DFT results

Task: estimate the DFT (r2SCAN) result for Bi4Si3O12 in I-43d (remark: signs depend on the cell's orientation).
Answer: electro-optic tensor element r41 -0.41 pm/V

Task: estimate the r2SCAN with HSE06's shift result for amorphous Zn54Ge30W10Ga6 oxide (remark: a learned potential made the glass).
Answer: theoretical optical band gap Eg from the Tauc plot 3.63 eV and real part of the refractive index at 633 nm 1.890

Q: What does DFT (r2SCAN) give for Pd₃PtBi₂ in Immm, #71?
A: The imaginary part of the dielectric constant due to interband transitions at 3 eV is 13 and the imaginary part of the dielectric constant due to interband transitions at 5 eV is 7.4.

Task: estimate the DFT (r2SCAN) result for LaPd₆Ga₄ in P-6m2, #187.
Answer: imaginary part of the dielectric constant due to interband transitions at 0.5 eV 60, imaginary part of the dielectric constant due to interband transitions at 0.75 eV 44, imaginary part of the dielectric constant due to interband transitions at 1 eV 47, imaginary part of the dielectric constant due to interband transitions at 1.25 eV 28, imaginary part of the dielectric constant due to interband transitions at 1.5 eV 24 and imaginary part of the dielectric constant due to interband transitions at 2 eV 17

Q: What does hybrid DFT (HSE06) give for Co₄PtAl₅ in P4/mmm, #123?
A: The wavenumber of the lowest-lying optical phonon at the Brillouin zone centre (negative if imaginary) is 58.33 1/cm.

Q: What does DFT (r2SCAN) give for Ba4Sb2O in Pnma?
A: The theoretical energy gap is 1.44 eV.

Q: What does r2SCAN+rVV10 give for NH₄Zn(NH₃)PO₄ in P2₁/c, #14?
A: The bulk modulus divided by modulus of rigidity is 2.02, the compressional wave velocity is 4.85 km s⁻¹, the transverse speed of sound is 2.65 km s⁻¹, the mean sound velocity vm is 2.96 km s⁻¹, the Debye temperature is 430 K and the lower limit of lattice thermal conductivity is 1.4 W/m-K.

Task: estimate the DFT (r2SCAN) result for Ti₂Ge in P4/nmm, #129.
Answer: average net Bader charge per Ti atom 0.98 e and average net Bader charge per Ge atom -1.96 e

Task: estimate the DFT (r2SCAN) result for NaCaTiTaO₆ in Pc, #7.
Answer: formation energy per atom -3.16 eV atom⁻¹

Q: What does r2SCAN+rVV10 give for the cubic Nb₃Al₂C (100)/cubic CaTe (100) interface (remark: this method failed a lab check: work of separation)?
A: The work of interfacial separation is 1.18 J/m^2.

Q: What does hybrid DFT (HSE06) give for KHClF in Ima2, #46?
A: The theoretical energy gap is 6.53 eV.

Q: What does DFT (r2SCAN) give for Ag2Al13 in P-1?
A: The ρ_calc is 3.87 g/cm³, the formation energy ΔEcp relative to the most competing phases is 38 meV atom⁻¹, the E_coh per atom is 3.47 eV atom⁻¹ and the DOS(EF) is 0.35 per eV per atom.

Q: What does DFT (r2SCAN) give for CsRuP₂O₇ in C2, #5?
A: The magnetic moment on the ruthenium atom is 0.63 Bohr magnetons.

Task: estimate the DFT (r2SCAN) result for LiNbPt₆ in P4/mmm, #123.
Answer: electric field gradient Vzz at Li 0.04 ×10²¹ V/m², asymmetry parameter η of the Li EFG tensor 0.00, absolute value of the nuclear quadrupole coupling constant of lithium 0.043 MHz, highest nuclear quadrupole resonance frequency of lithium 0.022 MHz, electric field gradient Vzz at Nb -0.51 ×10²¹ V/m² and asymmetry parameter η of the Nb EFG tensor 0.00

Task: estimate the r2SCAN+rVV10 result for a randomly substituted solid solution of W(S₀.₇₄₂₅Te₀.₂₅₇₅)₂ in R3m, #160.
Answer: formation energy per atom -0.67 eV atom⁻¹

Q: What does DFT (r2SCAN) give for Zr5Si3N in P63/mcm?
A: The transition temperature Tc calculated with μ* set to 0.10 is 1.0 K and the transition temperature Tc calculated with μ* set to 0.16 is 0.23 K.

Task: estimate the DFT (r2SCAN) result for cubic perovskite BaMoO3 in Pm-3m.
Answer: volume per atom 13.3 Å³/atom

Q: What does r2SCAN+rVV10 give for Sr₅Sb₃ in P6₃/mcm, #193?
A: The theoretical fundamental gap including spin–orbit effects is 0.00 eV.

Q: What does r2SCAN+U give for Mn2InGaO6 in R3?
A: The DOS effective mass md* of the conduction band is 3.1 m_e, the effective conduction band density of states (300 K) is 1.4e+20 per cm³, the energy offset of the next same-spin conduction band is 0.42 eV, the E_CBM(opposite spin) − E_CBM is 1.24 eV, the mh* is 1.5 m_e and the mh* (DOS) is 2.5 m_e.

Q: What does DFT (r2SCAN) give for Ba₃Sc₂TeO₉ in P6₃mc, #186 (calculated at 300 K)?
A: The lattice heat conductivity is 2.1 W/m-K, the κL (isotopically pure) is 2.1 W/m-K, the lattice thermal conductivity of a polycrystal with 100 nm grains is 1.8 W/m-K, the lattice thermal diffusivity is 0.92 mm²/s, the isochoric volumetric heat capacity is 2.28 MJ/(m³ K) and the mode-heat-capacity-weighted average anharmonic linewidth as a percentage of frequency is 3.2.

Task: estimate the DFT (r2SCAN) result for ordered Cr₃Ga₀.₅Al₀.₅ in Pm-3, #200.
Answer: net spin moment 0.00 μB per atom

Task: estimate the DFT (r2SCAN) result for TlBiS2 in R-3m (at 2 GPa).
Answer: lattice parameter a 4.073 angstrom, unit cell dimension c 21.90 angstrom, ρ_calc 7.560 g/cm³, ⟨dNN⟩ 2.905 angstrom, minimum first-shell coordination distance d_min of Tl 3.142 angstrom and longest Tl bond length in the first coordination shell 3.142 angstrom
Experimentally, TlBiS2 (R-3m) at ambient pressure has a = 4.104, c = 21.872 Å (295 K, diffraction).

Q: What does DFT (r2SCAN) give for Ni₂RhPdSi₂ in P4mm, #99?
A: The electric field gradient Vzz at Pd is -5.45 ×10²¹ V/m², the asymmetry parameter η of the Pd EFG tensor is 0.00, the absolute value of the nuclear quadrupole coupling constant of palladium is 87.0 MHz and the highest nuclear quadrupole resonance frequency of palladium is 26.1 MHz.

Task: estimate the AK13 result for a neutral Li interstitial in HfZr3O8 in I-42m (24-atom cell).
Answer: theoretical largest Eg near the Fermi energy 3.529 eV and theoretical gap between the highest occupied and lowest unoccupied levels 0.570 eV

Task: estimate the DFT (r2SCAN) result for Al4CO4 in Cmc21.
Answer: ρ_calc 2.74 g/cm³, formation energy ΔEcp relative to the most competing phases -2 meV atom⁻¹ and E_coh per atom 6.21 eV atom⁻¹

Task: estimate the HISS result for V₃W₂Al in P4/mmm, #123.
Answer: electronic DOS in a window of about ±0.2 eV centered on the Fermi energy 0.506 states/eV per atom

Q: What does hybrid DFT (HSE06) give for Ca₆Se₃O₂ in C2/m, #12 (+1% (001) biaxial strain)?
A: The theoretical minimum direct energy gap is 1.117 eV.

Q: What does DFT-PBEsol give for ordered Sr₂Sb₀.₂₅As₀.₇₅ in Amm2, #38?
A: The Voigt–Reuss–Hill shear modulus is 22.67 GPa, the polycrystalline Young's modulus (Hill) is 55.08 GPa, the Γ-point frequency of the computational cell's topmost phonon branch is 163.4 1/cm, the ΔE_mix vs. I4/mmm Sr₂Sb and I4/mmm Sr₂As is 8.315 meV atom⁻¹, the Poisson's ratio (Hill) is 0.215 and the longitudinal wave velocity of the polycrystalline aggregate is 3.754 km s⁻¹.

Q: What does DFT (r2SCAN) give for Ta substituting for Ti in TiV5Sn2 in P-4m2 (1 in 4)?
A: The electronic DOS in a window of about ±0.4 eV centered on the Fermi energy is 1.277 states/eV per atom.

Q: What does r2SCAN with HSE06 band edges give for a Zn-site vacancy (VZn) in inverse spinel zinc orthostannate in P4₁22, #91 (site 4a: 0 0.22 0)?
A: The spectral width of the emission at T = 300 K (e⁻ capture, initial q = -1) is 0.58 eV.

Task: estimate the DFT (r2SCAN) result for NiPd₄Cu₄ in I4/mmm, #139.
Answer: average net Bader charge per Ni atom 0.23 e, average net Bader charge per Pd atom -0.25 e and average net Bader charge per Cu atom 0.20 e

Q: What does DFT (r2SCAN) give for CaPd4Ge2 in P42/mnm?
A: The electric field gradient Vzz at Ca is 1.45 ×10²¹ V/m², the asymmetry parameter η of the Ca EFG tensor is 0.67, the absolute value of the nuclear quadrupole coupling constant of calcium is 1.44 MHz, the highest nuclear quadrupole resonance frequency of calcium is 0.293 MHz, the electric field gradient Vzz at Pd is -4.65 ×10²¹ V/m² and the asymmetry parameter η of the Pd EFG tensor is 0.09.